## LuAgTe2 [P-3m1]
r²SCAN + spin-orbit coupling results
valence-band spin splitting: 0.00 meV
valence-band spin-splitting coefficient α: 0.00 eV Å
SOC-induced conduction-band spin splitting: 0.00 meV
spin-splitting strength α in the conduction band: 0.00 eV Å

## PbSnTe2 [P4/mmm], p-type carriers
r²SCAN + spin-orbit coupling results
remark: The undoped crystal's own electrons and holes change the coefficient by 10 μV/K or more up to 10¹⁹ per cm³ at 300 K, up to 10¹⁹ at 600 K and up to 10²⁰ at 900 K, and the second set's often at heavier doping and lower temperature too. Those values hang on the gap, and on giving electrons and holes the same relaxation time. r2SCAN usually makes a gap too narrow. HSE06 gives these bands a gap of 0.04 eV
thermopower at 600 K for a doping level of 1e+19 cm⁻³: 77 μV/K
thermopower at 600 K for a doping level of 1e+20 cm⁻³: 141 μV/K
thermopower at 600 K for a doping level of 1e+21 cm⁻³: 76 μV/K

## Sr2PbO4 [I4/mmm], on the lattice of Sr2SnO4
DFT-HSE06 results
calculated E_g: 2.74 eV
measured: Sr2PbO4 (Pbam): optical gap = 1.75 eV (roughly, at room temperature, by diffuse reflectance, on a powder)

## cubic aluminium phosphide, +1.5% shear deformation between [110] and [001]
DFT-PBEsol results
min. optical phonon freq. at Γ (imag. as negative): 432.4 cm-1
average high-frequency dielectric constant: 8.325
long-wavelength index of refraction (isotropic average): 2.885
measured: unstrained AlP (F-43m): electronic permittivity = 7.54, refractive index = 3.03 (near the band-gap wavelength)

## Ta6C3N [R3], (01-15) slab
DFT-r2SCAN results
γ_surf: 3.06 J/m2

## Ti2In2N [R-3m]
DFT-r2SCAN results
phonon energy ħω below which 50% of the resistivity ρ(77 K) arises: 16 meV

## beta-thorium disilicide
vdW-DF3-opt2 results
lattice parameter a: 4.122 Å
c lattice constant: 4.140 Å
measured: a = 4.136, c = 4.126 Å (AlB2 type, high-temperature phase)

## K2MgSn2S6 [C2/m]
r²SCAN+rVV10 results
energy above the convex hull: 0.0 meV per atom
crystal binding energy relative to isolated atoms: 3.72 eV atom⁻¹
crystal density: 3.26 g/cc
energy of formation including the spin-orbit interaction: -1.078 eV atom⁻¹

## MoIrCo5Al [Amm2], (100) biaxial strain, ε_∥ = -1.5%, ε_⊥ = 0
GAM results
E(ε) − E(0): 11.50 meV per atom
mean in-plane normal stress in the tension-positive convention: -9.343 GPa

## tetragonal Heusler Rh2FeSn
DFT-r2SCAN results
lightness (L*): 80
colour parameter a*: -3
CIELAB b*: -1
colour coordinate C* (CIELAB): 3

## Fd-3m MgAl2O4 (100)/P-4m2 Ga2AsP (100) [zincblende (110)] junction, fit 3
r²SCAN+rVV10 results
shortest interatomic distance across the interface: 1.89 Å

## Ba6Pt3Ag [P2_1/m]
DFT-r2SCAN results
shortest Ba–Pt distance: 3.09 Å
shortest Ba–Ag distance: 3.52 Å

## Ag2FeAlO4 [P-3m1]
DFT-HSE06 results
calculated E_g: 2.48 eV

## RhPSe [P2_13]
HSE06 + spin-orbit coupling results
undoped thermopower S at 900 K with relaxation time inversely proportional to the DOS: 918 μV/K

## CoRuGaAl [F-43m]
DFT-r2SCAN results
Drude plasma energy ħΩ_p: 5.07 eV
RMS Fermi velocity: 6.90 ×10⁵ m/s
ρ_0λ product: 13.5 ×10⁻¹⁶ Ω m²

## chalcopyrite AgInS2 [I-42d], electrons
PBEsol on HSE06 bands results
drift mobility along the a axis at room temperature: 640 cm² V⁻¹ s⁻¹
300 K charge-carrier drift mobility parallel to the c-axis: 710 cm² V⁻¹ s⁻¹

## Cs3FeO3 [P21/c]
DFT-r2SCAN results
phonon MFP at 50% of cumulative κ_L at room temperature from the Boltzmann transport equation with r2SCAN: 3.4 nm
relative weight of four-phonon processes in the scattering of heat-conducting phonons at room temperature (r2SCAN Boltzmann transport): 17.6 %

## Ca2MgSn8 [P4/mmm]
DFT-r2SCAN results
width of the hyperbolic region: 0.00 eV
mean imaginary dielectric constant ε₂ due to interband transitions at wavelengths of 800 to 2500 nm: 63

## Cs2PtGe2 [P-1], compare: mixture
DFT-PBEsol results
volume calculated with the PBEsol functional: 31.67 Å³ per atom
PBEsol formation energy: -0.236 eV atom⁻¹

## NaMg(CO3)2 [R-3]
DFT-HSE06 results
calculated E_g: 0.00 eV

## TiNi4Ge [C2/m]
DFT-r2SCAN results
reflectance (λ = 450 nm): 60 %
reflectance (λ = 550 nm): 50 %
reflectance (λ = 633 nm): 50 %
reflectance (λ = 650 nm): 50 %

## RuCu2Al3 [P4/mmm]
DFT-r2SCAN results
λ at the reflectance dip: 510 nm
dip reflectance: 44 %

## MgAl2O4 [Cmcm], Si on Al's site
DD-RSH-CAM results
(+/−) level relative to the valence band maximum: 7.24 eV
(+/−) level's depth below the conduction band minimum: 1.85 eV

## C4H12Cl4FeP [P63mc]
r²SCAN+rVV10 results
m_n* parallel to the (001) plane: 46 m₀
electron effective mass along c: 12 m₀